First-principles data

Formula & Space group & Case & Method & Remark & Result & experiment \\
\hline
ZnHoCsTe$_3$ & Cmcm & N-for-Te substitution, at (0, 0.38, 0.56), Wyckoff 8f & r²SCAN+rVV10 with HSE06 band edges & further charges may be stable; 4f levels left out & trap level E$_t$ − E$_v$ (+/-) 0.13 eV; trap depth E$_c$ − E$_t$ (+/-) 1.94 eV & - \\
Ga$_5$PdY$_3$ & P$\bar{6}$2m & - & r2SCAN & - & rigidity modulus 63.4 GPa; E 155 GPa; Poisson ratio 0.22; ρ 6.75 g/cc; bulk modulus (K) 92.1 GPa; universal anisotropy index A^U 0.26 & - \\
Al$_3$GaO$_6$ & R$\bar{3}$ & H in an interstitial position, Δμ at the growth limit of lowest defect ΔH$_f$ & r²SCAN with HSE06 band edges & - & formation energy at the VBM for charge state +1 -1.75 eV; formation energy at the VBM for charge state 0 4.15 eV; formation energy at the VBM for charge state -1 8.29 eV & - \\
GaIrTaLi & F$\bar{4}$3m & carriers: electrons & a model fitted to full electron-phonon transport (PBEsol, on bands fitted to HSE06's, with spin-orbit coupling) & - & n-type PF_max (averaged over directions, model fitted to full electron-phonon matrix elements) 33 μW/(cm K²) & - \\
NbFr$_2$At$_6$ & I4/mmm & - & r²SCAN+rVV10 & - & effective mass of electrons in the (001) plane 2.2 m_e; electron mass parallel to the c-axis 1.3 m_e & - \\
RuFeYP$_2$ & I$\bar{4}$m2 & - & r2SCAN & - & unscreened free-electron (Drude) plasma energy 3.97 eV; minimum unscreened plasma energy over polarizations 3.34 eV; lowest bulk plasmon energy 20.42 eV; solar absorptance α$_s$ (opaque) 49 %; visible transmittance T$_{vis}$ at a film thickness of 10 nm 30 %; width of the hyperbolic region 0.00 eV & - \\
SrMn(SeO4)2 & R-3 & - & r²SCAN+U and HSE06 & - & largest ω$_{LO}$ among the polar modes 914 cm^-1 & - \\
AlFeCrHf & F$\bar{4}$3m & - & r2SCAN & - & closest Cr–Al contact distance 2.67 angstrom; closest Hf–Cr contact distance 2.67 angstrom; closest Hf–Fe contact distance 2.67 angstrom & - \\
CoLiNa$_3$TeO$_6$ & C2 & - & r²SCAN+U & - & energy above the hull (EAH) 0.0 meV atom⁻¹; ρ 4.56 g/cc; E$_{form}$ (SOC) -1.757 eV/atom & - \\
betaI-CoLi$_2$SiO$_4$ & - & - & r²SCAN+U and HSE06 & - & C$_{11}$ 178 GPa; C$_{12}$ 76.4 GPa; C$_{13}$ 60.7 GPa; C$_{22}$ 144 GPa; C$_{23}$ 59.2 GPa; C$_{33}$ 162 GPa & - \\
Ni$_4$Co$_2$U$_3$(001) surface & P$\bar{1}$ & - & r2SCAN & - & hydrogen adsorption energy calculated with the r²SCAN functional -0.77 eV; ΔE$_{ads}$(CO) at the r²SCAN level -2.232 eV; r2SCAN adsorption energy of H relative to that of CO 1.46 eV & - \\
La2YBi3 & P-3m1 & - & r²SCAN+rVV10 & - & electronic density of states at the Fermi level N(E$_F$) 0.099 per eV per atom & - \\
MAX-phase GaTi$_2$N & - & - & vdW-DF3-opt2 & - & compression modulus 165 GPa & bulk modulus = 189 GPa (powder, synchrotron XRD in a diamond anvil cell to 50 GPa) \\
Sc$_2$SrO$_4$ & Cmcm & - & r2SCAN & - & rms displacement of Sr along the a axis at 298 K 0.062 angstrom; rms vibrational amplitude of Sr in the b direction at 298 K 0.074 angstrom; rms displacement of Sr along c at 298 K 0.078 angstrom; rms displacement of Sc along the a axis at 298 K 0.069 angstrom; rms vibrational amplitude of Sc in the b direction at 298 K 0.063 angstrom; rms displacement of Sc along c at 298 K 0.064 angstrom & - \\
Mo$_8$RuMg$_{23}$O$_{48}$ & P1 & - & HSE06 & - & magnetization M 0.00 μB per atom & - \\
Au$_5$Ta & C2/m & - & PBEsol & - & minimum optical phonon frequency ω$_{min}$ at the Γ point (imaginary modes negative) 42.86 cm^-1 & - \\
In$_3$Pt$_4$Y$_2$Si & P$\bar{4}$m2 & - & r2SCAN & - & L* 76; a* 3; colour coordinate b* 6; C* 7 & - \\
Fe$_2$CaO$_4$ & P2$_1$ & - & r²SCAN+U & - & rigidity modulus 30 GPa; E 72 GPa & - \\
Zn$_2$BeNiS$_4$ & I$\bar{4}$2m & - & PBEsol & - & volume 17.2 Å3/atom & - \\
Ba$_3$Sb$_2$O$_6$ & P$\bar{1}$ & - & r2SCAN & - & rms displacement of Ba along the a axis at 298 K 0.120 angstrom; rms vibrational amplitude of Ba in the b direction at 298 K 0.112 angstrom; rms displacement of Ba along c at 298 K 0.121 angstrom; rms displacement of Sb along the a axis at 298 K 0.101 angstrom; rms vibrational amplitude of Sb in the b direction at 298 K 0.099 angstrom; rms displacement of Sb along c at 298 K 0.106 angstrom & - \\
CrSiTe$_3$ & R$\bar{3}$ & under uniaxial strain of +1.6% in the [1$\bar{1}$00] direction & HISS & - & magnetization M 0.60 μB per atom & unstrained CrSiTe3 (layered van der Waals honeycomb, R-3): saturation moment per atom = 0.6 μB (single crystal, 2 K, isothermal magnetization) \\
ScOCl & Pmmn & Se-for-Cl substitution & r²SCAN+rVV10 with HSE06 band edges & further charges may be stable & trap level E$_t$ − E$_v$ (+/0) 1.86 eV; trap depth E$_c$ − E$_t$ (+/0) 4.14 eV; trap level E$_t$ − E$_v$ (0/-) 3.00 eV; trap depth E$_c$ − E$_t$ (0/-) 3.00 eV & - \\
amorphous Zn56In44 oxide & - & - & r²SCAN+rVV10 & a learned potential made the glass; this method failed its lab check; its conductivities tend to be low & κ$_{AF}$(300 K) 0.778 W m-1 K-1; thermal diffusivity α at 300 K 0.298 mm²/s & - \\
Cmcm ZrSi(001) on I41/amd BaCu2O2(100), fit 2 & - & - & r²SCAN+rVV10 with HSE06 band edges & this method failed a lab check: a barrier's change between two metals on one substrate & barrier height Φ$_{Bn}$ 0.667 eV; barrier height Φ$_{Bp}$ 1.92 eV & - \\
UAc$_2$Ba$_3$As$_6$ & C2/m & - & r²SCAN+rVV10 & - & average net Bader charge per Ba atom 1.32 e; average net Bader charge per Ac atom 1.82 e; average net Bader charge per U atom 1.77 e; average net Bader charge per As atom -1.56 e & - \\
Mo$_5$W & Cmmm & - & HSE06 & - & calculated VBM–CBM gap 0.00 eV & - \\
AlIn$_3$Sc$_{12}$ & P4/mmm & - & r2SCAN & - & (ρλ)_max (worst transport axis) 29.4 ×10⁻¹⁶ Ω m²; spin polarisation of the current 29 % & - \\
RhNb$_2$C(10$\bar{1}$4) surface & R$\bar{3}$m & - & PBEsol & - & surface energy σ 1.98 J m-2 & - \\
tetragonal ZnSnSb$_2$(110)/tetragonal HgCdTe$_2$(112) [zincblende (110)] stack, coincidence cell 4 & - & - & HSE06 & not checked against measurements & valence band offset (film relative to the substrate) 0.45 eV; conduction band offset (film relative to the substrate) 0.36 eV & - \\
zinc-blende InN & - & pressurized to 5 GPa & GFN1-xTB (tight binding) & - & volume 16.4 Å3/atom & InN (P63mc) at ambient pressure: volume = 15.39 Å³/atom (diffraction) \\
AlNiY$_3$ & Pnma & - & r2SCAN & - & formation energy -0.30 eV/atom & - \\
Al$_3$MnTi$_3$Ge$_2$ & P$\bar{6}$2m & - & r2SCAN & - & Ti 3d projected DOS at the Fermi level (states/eV per Ti atom) 0.66; Mn 3d projected DOS at the Fermi level (states/eV per Mn atom) 0.43; Al 3p projected DOS at the Fermi level (states/eV per Al atom) 0.086; Ge 4s projected DOS at the Fermi level (states/eV per Ge atom) 0.004; Ge 4p projected DOS at the Fermi level (states/eV per Ge atom) 0.052 & - \\